Calculated properties

| Compound | Symmetry | Case | experiment | Method | Remark | Result |
|---|---|---|---|---|---|---|
| NaCuI2 | I-42d, tetragonal | - | - | HSE06 | - | calculated minimum direct energy gap 3.20 eV |
| Ba2SeIBr | P21/m, monoclinic | - | - | PBE | - | volumetric mass density 3.97 g/cm³; E_hull (compound itself excluded from the hull) 53 meV atom⁻¹; E_coh 3.83 eV/atom |
| Ba2SiSe3F2 | Pnma, orthorhombic | - | - | r2SCAN | - | volumetric mass density 4.91 g/cm³; E_hull (compound itself excluded from the hull) 28 meV atom⁻¹; E_coh 4.71 eV/atom |
| c-BN | - | [110] axis strained uniaxially by -1% | BN (hexagonal layered, P63/mmc): smallest direct gap 6.36 eV (film, 300 K, photocurrent excitation spectroscopy) | GW (G0W0 from PBE) | - | calculated min. direct gap 10.89 eV |
| B2AlP2As | P3m1, trigonal | - | - | MACE-MPA-0 (machine-learned potential) | doubtful: it relaxed to a cell whose proportions differ from the given one's by over 8% | elastic tensor component C44 25.05 GPa; isotropic Poisson ratio (VRH) 0.349; Vickers hardness (empirical model) 4.642 GPa; vL (polycrystal) 6.130 km s⁻¹; aggregate shear-wave velocity VS 2.953 km s⁻¹; Debye temperature (elastic) 404.7 K |
| SiSSe | P3m1 | +2.25% shear strain between [1-100] and [0001] | - | r²SCAN0 | - | calculated electronic band gap 2.22 eV |
| Li2BaGa2 | I4/mmm, tetragonal | - | - | r²SCAN+rVV10 | - | volumetric mass density 4.08 g/cm³; E_hull (compound itself excluded from the hull) 44 meV atom⁻¹; E_coh 2.65 eV/atom; D(EF) 0.34 per eV per atom |
| rutile ZnF2 | - | (001) in-plane biaxial strain of +1% | unstrained ZnF2 (rutile, P42/mnm): highest zone-centre phonon 522 cm⁻¹ (B2g Raman) | PBEsol | without LO-TO splitting | highest-frequency Γ mode without LO–TO splitting 496 cm-1 |
| Zn3HgS4 | P-43m, cubic | - | - | PBE | - | V/N 21.7 Å^3/atom |
| Lu2Sc3Pd5Bi5 | I-4m2, tetragonal | - | - | r²SCAN+rVV10 | - | volumetric mass density 9.99 g/cm³; E_hull (compound itself excluded from the hull) 3 meV atom⁻¹; E_coh 4.71 eV/atom |
| KCaI3 | Pnma, orthorhombic | - | - | r²SCAN+rVV10 | - | average effective mass of the heavier carrier 2.08 mₑ; heavier-to-lighter carrier mean effective mass ratio 1.20 |
| Sr4TeS3 | Pm-3m | - | - | PBEsol | - | birefringence Δn (ne − no) 0.000 |
| Li5AuO4 | C2/m, monoclinic | - | - | r2SCAN | - | volumetric mass density 4.83 g/cm³; E_hull (compound itself excluded from the hull) -16 meV atom⁻¹; E_coh 3.93 eV/atom |
| MgZnO2 | R-3m, rhombohedral | - | - | r2SCAN | doubtful: it includes the strain energy of another functional's geometry | E − E(Cmmm, form 1) -42.53 meV atom⁻¹ |
| WNbCSi | Pmm2, orthorhombic | in the unit cell of WMoCSi | - | PBEsol | - | calculated electronic band gap 0.00 eV |
| Na2CdZnP2 | Pmmn, orthorhombic | - | - | HSE06 | - | calculated minimum direct energy gap 1.26 eV; volumetric mass density 3.64 g/cm³; E_hull (compound itself excluded from the hull) 38 meV atom⁻¹ |